Computed values

DFT-r2SCAN predicts that SrAlSiN₃ (No. 4) has a κL along the highest-κ direction at 300 K (r2SCAN, BTE) of 19.33 W m-1 K-1. r2SCAN+rVV10 gives TiSeS (R3m) (temperature: 300) a κL along the highest-κ direction at 300 K (r2SCAN, BTE) of 4.01 W m-1 K-1, a r2SCAN-BTE orientationally averaged lattice thermal conductivity at 300 K in the isotopically pure limit of 3.91 W m-1 K-1, a four-phonon scattering fraction for heat-carrying modes at 300 K from the Boltzmann transport equation with r2SCAN of 4.0 %, a phonon MFP at 50% of cumulative κL at 300 K from the Boltzmann transport equation with r2SCAN of 56.5 nm, a lattice contribution to the thermal conductivity along a at 300 K (Boltzmann transport, r2SCAN functional) of 4.01 W m-1 K-1 and a κ_lat,b (300 K, BTE, r2SCAN) of 4.01 W m-1 K-1. In the lab, TiSeS (alloy, P-3m1) shows a thermal conductivity of 0.96 W/(m K) (300 K, less the electrons' part). DFT-r2SCAN gives Be₃Si₂O₇ (No. 155) (temperature: 300) a κL along the highest-κ direction at 300 K (r2SCAN, BTE) of 22.40 W m-1 K-1, a r2SCAN-BTE orientationally averaged lattice thermal conductivity at 300 K in the isotopically pure limit of 15.27 W m-1 K-1, a four-phonon scattering fraction for heat-carrying modes at 300 K from the Boltzmann transport equation with r2SCAN of 9.0 %, a phonon MFP at 50% of cumulative κL at 300 K from the Boltzmann transport equation with r2SCAN of 56.9 nm, a lattice contribution to the thermal conductivity along a at 300 K (Boltzmann transport, r2SCAN functional) of 11.67 W m-1 K-1 and a κ_lat,b (300 K, BTE, r2SCAN) of 11.67 W m-1 K-1. DFT-r2SCAN predicts that Ca₆PbO₈ (No. 225) has a κL along the highest-κ direction at 300 K (r2SCAN, BTE) of 7.67 W m-1 K-1. DFT-r2SCAN gives Nb4CoGa (P4/mcc) (temperature: 300) (remark: without scattering by electrons; metallic, and in good metals electrons carry most of the heat; the lattice part leaves out scattering by electrons, so may be too high) a κL along the highest-κ direction at 300 K (r2SCAN, BTE) of 20.44 W m-1 K-1, a r2SCAN-BTE orientationally averaged lattice thermal conductivity at 300 K in the isotopically pure limit of 16.07 W m-1 K-1, a lattice contribution to the thermal conductivity along a at 300 K (Boltzmann transport, r2SCAN functional) of 13.78 W m-1 K-1, a κ_lat,b (300 K, BTE, r2SCAN) of 13.78 W m-1 K-1 and a c-axis lattice thermal conductivity at 300 K from the Boltzmann transport equation with r2SCAN of 20.44 W m-1 K-1. DFT-r2SCAN predicts that Be₄B₆O₁₃ (No. 217) (temperature: 300) has a κL along the highest-κ direction at 300 K (r2SCAN, BTE) of 12.27 W m-1 K-1, a four-phonon scattering fraction for heat-carrying modes at 300 K from the Boltzmann transport equation with r2SCAN of 11.5 %, a phonon MFP at 50% of cumulative κL at 300 K from the Boltzmann transport equation with r2SCAN of 16.4 nm, a lattice contribution to the thermal conductivity along a at 300 K (Boltzmann transport, r2SCAN functional) of 12.27 W m-1 K-1, a κ_lat,b (300 K, BTE, r2SCAN) of 12.27 W m-1 K-1 and a c-axis lattice thermal conductivity at 300 K from the Boltzmann transport equation with r2SCAN of 12.27 W m-1 K-1. DFT-r2SCAN predicts that CaIn₂F₈ (No. 12) has a κL along the highest-κ direction at 300 K (r2SCAN, BTE) of 2.76 W m-1 K-1. DFT-r2SCAN predicts that GaAl₄As₅ (No. 82) (temperature: 300) has a κL along the highest-κ direction at 300 K (r2SCAN, BTE) of 47.09 W m-1 K-1, a r2SCAN-BTE orientationally averaged lattice thermal conductivity at 300 K in the isotopically pure limit of 46.89 W m-1 K-1, a four-phonon scattering fraction for heat-carrying modes at 300 K from the Boltzmann transport equation with r2SCAN of 9.2 %, a phonon MFP at 50% of cumulative κL at 300 K from the Boltzmann transport equation with r2SCAN of 397.1 nm, a lattice contribution to the thermal conductivity along a at 300 K (Boltzmann transport, r2SCAN functional) of 47.09 W m-1 K-1 and a κ_lat,b (300 K, BTE, r2SCAN) of 47.09 W m-1 K-1.